Q: What does r2SCAN + spin-orbit coupling give for inverse Heusler NiFe2Si?
A: The spin magnetisation is 1.41 T.
Experiment gives it a saturation moment per atom of 1.025 μB (inverse Heusler, Hg2CuTi type, SQUID magnetometry).

Q: What does HSE06 + spin-orbit coupling give for electrons in CuInZrSe3 in Cmcm?
A: The Seebeck coefficient at 300 K and a carrier concentration of 1e+18 cm⁻³ is -576 μV K⁻¹, the Seebeck coefficient at 300 K and a carrier concentration of 1e+19 cm⁻³ is -382 μV K⁻¹, the Seebeck coefficient at 300 K and a carrier concentration of 1e+20 cm⁻³ is -207 μV K⁻¹ and the Seebeck coefficient at 300 K and a carrier concentration of 1e+21 cm⁻³ is -42 μV K⁻¹.

Task: estimate the r2SCAN meta-GGA result for CeLi3Sb2 in P-3m1.
Answer: mean net atomic charge of Li from Bader analysis 0.86 e, mean net atomic charge of Ce from Bader analysis 1.57 e and mean net atomic charge of Sb from Bader analysis -2.07 e

Task: estimate the r2SCAN meta-GGA result for Au2Sr in Imma.
Answer: shear modulus 20.5 GPa, Young's modulus (Y) 55.0 GPa, Poisson's ratio ν 0.34, density 10.8 g/cm^3, B 53.1 GPa and Ranganathan–Ostoja-Starzewski anisotropy index 0.62

Task: estimate the r2SCAN meta-GGA result for a (111) slab of B1 CrN (outermost layer half a plane of N, subsurface Cr).
Answer: outward relaxation of surface N atoms relative to the slab center -0.23 Å

Q: What does r2SCAN meta-GGA give for Cs2SiO6H6 in R-3?
A: The energy offset between the first and second valence bands is 0.00 eV.

Task: estimate the GFN1-xTB (tight binding) result for Zr3SSe5 in P3m1 (remark: doubtful: it relaxed to a cell whose proportions differ from the given one's by over 8%).
Answer: average volume per atom 24 Å³ per atom

Q: What does r2SCAN meta-GGA give for ReLi5O6 in C2/m?
A: The second-order elastic constant C44 is 54.0 GPa, the second-order elastic constant C55 is 58.9 GPa, the second-order elastic constant C66 is 77.6 GPa, the second-order elastic constant C15 is 27.1 GPa, the second-order elastic constant C25 is -14.2 GPa and the second-order elastic constant C35 is 3.4 GPa.

Task: estimate the r2SCAN+rVV10 result for a HoAuSn(110)/AlF3(10-14) stack.
Answer: ideal work of separation 1.21 J/m², minimum interfacial distance 2.14 Å and interface dipole -2.49 eV

Task: estimate the r2SCAN meta-GGA result for Zn4Au2La in P4_2/mnm.
Answer: formation energy per atom -0.5 eV atom⁻¹

Task: estimate the r2SCAN+U+rVV10 result for CoGaBrCl4 in P-1.
Answer: hole mass mh at 7 degrees from [1−10] 0.87 m₀ and hole mass mh at 7 degrees from [110] 6.7 m₀

Task: estimate the r2SCAN+rVV10 result for W3CrS8 in P-6m2 (at 600 K) (remark: metallic, and in good metals electrons carry most of the heat; the lattice part leaves out scattering by electrons, so may be too high).
Answer: phononic part of the thermal conductivity for heat flow along the crystallographic a axis 77 W/m·K, b-direction phonon thermal conductivity kph 77 W/m·K and κph ∥ c 0.59 W/m·K

Q: What does DFT (PBEsol) give for PdCo in R-3m (at 3 GPa)?
A: The magnetic moment is 1.1 Bohr magnetons per atom.
In the lab, PdCo (alloy, Fm-3m) at ambient pressure shows a saturation moment per atom of 1.165 μB (magnetic induction).

Task: estimate the HSE06 hybrid DFT result for ZnCdMgO3 in P3m1 (+1.5% uniaxial strain along [1-100], other dimensions held).
Answer: calculated bandgap 2.0 eV

Task: estimate the r2SCAN meta-GGA result for Rh9La2Sr in R-3m.
Answer: Sr 4d projected DOS at the Fermi level (states/eV per Sr atom) 0.27, La 5d projected DOS at the Fermi level (states/eV per La atom) 0.23, La 4f projected DOS at the Fermi level (states/eV per La atom) 0.045 and Rh 4d projected DOS at the Fermi level (states/eV per Rh atom) 1.13

Q: What does r2SCAN meta-GGA give for Cr3La2O12 in Fddd?
A: The mh* along b is 4.3 m₀, the hole effective mass along the a axis is 10 m₀ and the effective mass of holes in the c direction is 34 m₀.

Q: What does r2SCAN meta-GGA give for Cd5OTe4 in I-4m2 (-2.4% uniaxial strain along [001])?
A: The average transverse strain is 0.851 %.

Q: What does r2SCAN meta-GGA give for TaZr2Ca3N6 in C2/m?
A: The volume-normalised absorption cross-section of a small spherical particle in water over 400–700 nm is 3.2 μm²/μm³ and the volume-normalised absorption cross-section of a small spherical particle in water over 700–1350 nm is 21 μm²/μm³.

Q: What does TM give for a (110) slab of Cu2AuRh in P4/mmm (7.8 Å film) (remark: doubtful: it includes the strain energy of another functional's geometry)?
A: The specific surface energy is 2.1 J/m².

Q: What does r2SCAN meta-GGA give for Al2In3La2 in C2/m?
A: The average volume per atom is 26 Å³ per atom.

Task: estimate the r2SCAN+rVV10 result for Ca2Ba2P2O in I4/mmm (at 600 K).
Answer: median mean free path of heat carriers 27 nm, median velocity of the phonons responsible for heat conduction 2.6 km s⁻¹ and median phonon lifetime (heat-carrying modes) 9.2 ps

Task: estimate the DFT-LDA result for Pt3Cr in P6_3/mmc (spins parallel).
Answer: largest local magnetic moment (spin contribution) 2.164 Bohr magnetons
Measurements on Pt3Cr (Pm-3m) find an ordered moment of 2.88 μB (for Cr, polarized neutron diffraction).

Q: What does rMGGAC give for Al4Ni5Ta in P4/mmm?
A: The average DOS within approximately ±0.2 eV of the Fermi level is 0.529 states/eV per atom.

Q: What does r2SCAN meta-GGA give for Ba2ThIrO6 in Fm-3m?
A: The Ba 5d projected DOS at the Fermi level (states/eV per Ba atom) is 0.067, the Th 6d projected DOS at the Fermi level (states/eV per Th atom) is 0.046, the Th 5f projected DOS at the Fermi level (states/eV per Th atom) is 0.12, the Ir 5d projected DOS at the Fermi level (states/eV per Ir atom) is 2.52 and the O 2p projected DOS at the Fermi level (states/eV per O atom) is 0.21.

Task: estimate the HSE06 + spin-orbit coupling result for electron transport in Ba5As2OS in Cmc2_1.
Answer: Seebeck coefficient at 900 K and a carrier concentration of 1e+18 cm⁻³ -548 μV K⁻¹, Seebeck coefficient at 900 K and a carrier concentration of 1e+19 cm⁻³ -354 μV K⁻¹ and Seebeck coefficient at 900 K and a carrier concentration of 1e+20 cm⁻³ -169 μV K⁻¹

Q: What does DFT (PBEsol) give for Ni3PdFeRe3 in P4mm (on the lattice of Co3FePdNi3)?
A: The average nearest-neighbour interatomic distance is 2.462 Å and the mean Re-site bond distance (CN = 12) is 2.523 Å.

Task: estimate the r2SCAN+U result for RuCoBa2O6 in C2/m.
Answer: vibrational Helmholtz free energy at 50 K 59 meV/atom, vibrational Helmholtz free energy at 100 K 57 meV/atom, vibrational Helmholtz free energy at 200 K 45 meV/atom, vibrational Helmholtz free energy at 298 K 26 meV/atom, vibrational Helmholtz free energy at 600 K -71 meV/atom and vibrational Helmholtz free energy at 1000 K -255 meV/atom

Q: What does r2SCAN meta-GGA give for NaFeTiS3 in P21/m?
A: The calculated bandgap is 0.1 eV.

Q: What does r2SCAN+rVV10 give for a (11-1) slab of baddeleyite-type TaON?
A: The surface IP is 6.6 eV.

Task: estimate the r2SCAN meta-GGA result for the 121Sb Mössbauer spectrum of Li4AlSbO6 in C2.
Answer: Sb Mössbauer shift δ (w.r.t. InSb) 8.13 mm/s, antimony nuclear quadrupole coupling e²Qq -1.28 mm/s, zz component of the Sb electric-field-gradient tensor in its principal axis system 2.91 ×10²¹ V/m² and ηQ(Sb) 0.72

Q: What does r2SCAN+rVV10 give for C10H12CdN4O4 in P-1 (remark: without LO-TO splitting)?
A: The top zone-centre optical mode is 3245 1/cm.

Q: What does r2SCAN meta-GGA give for Ga7Y12Si in I4/mcm?
A: The average volume per atom is 25 Å³ per atom.